First-principles data

Formula, Space group, System, Functional, K_0 [GPa], observed
Ni2As, P-62m, -, r²SCAN, 176, -
WV2, Fd-3m, -, r²SCAN, 248, -
EuRh5InAs2, P4/mmm, -, r²SCAN, 139, -
jeppeite (K2Ti6O13), C2/m, -, r2SCAN+rVV10, 131, -
3C-SiC, F-43m, +1% uniaxial strain along [110], PBEsol, 216, "unstrained SiC (zinc blende (3C, beta), F-43m): bulk modulus = 225 GPa (quoted earlier experiment)"
RhAl3, Pm-3m, -, PBE, 137, -
B2SbP, P-4m2, -, PET-OMAD-S (machine-learned potential), 130, -
β-Y2Si2O7, -, -, PBEsol, 145, "Y2Si2O7 (γ, P21/c): bulk modulus = 112 GPa (ceramic)"
ordered Mg0.25Cd0.75Te, Cm, -, PBEsol, 40, -
LiF, -, -, PBEsol, 75, bulk modulus = 66.5 GPa (ultrasonic)
gamma TiAl, -, -, PET-OMAD-S (machine-learned potential), 107, "TiAl (γ, P4/mmm): bulk modulus = 111 GPa"
Ta2Mo3, R-3m, -, PET-OMat-S (machine-learned potential), 230, -
LuCuS2, P3m1, -, PET-OMAD-S (machine-learned potential), 78, -
BaZn4SiAs2, P4/mmm, -, r²SCAN, 61, -
Ni4GeSi3, Pm, -, SevenNet-0 (machine-learned potential), 157, -
rhombohedral GeTe, -, (0001)-plane biaxial strain: +1%, PBEsol, 42, unstrained GeTe (R3m): bulk modulus = 36.7 GPa (resonant ultrasound spectroscopy at room temperature)
ScAu2In, Fm-3m, -, PBE, 103, -
TaW2Mo2C5, P3m1, -, PET-OMAD-S (machine-learned potential), 329, -
GaAlNP, Pmm2, -, PBEsol, 121, -
K4CdAs2, R-3m, -, r2SCAN+rVV10, 17, -
Sc2GaC2, I4/mmm, -, PBEsol, 133, -
TlAuS2, C2/c, -, r2SCAN+rVV10, 26, -
ordered Mg0.75Cd0.25H2, Cmmm, -, SevenNet-0 (machine-learned potential), 43, -
TaIrNiAl, P4mm, -, PBEsol, 233, -
LaCoAs2, P4/nmm, no spin, r²SCAN, 100, -
WMoC, P3m1, -, r²SCAN, 310, -
hcp Li, -, -, MEAM (force field), 14, Li (Im-3m): bulk modulus = 11.6 GPa (isothermal)
Re2Ga, I4/mmm, -, PBE, 250, -
SnPb3Te4, Pm-3m, -, WC, 48, -
InB3P4, I-42m, -, LDA, 135, -
Cr6SiS, Pm-3, -, PBE, 243, -
BaAlGeH, P3m1, P = 2 GPa, PBEsol, 59, -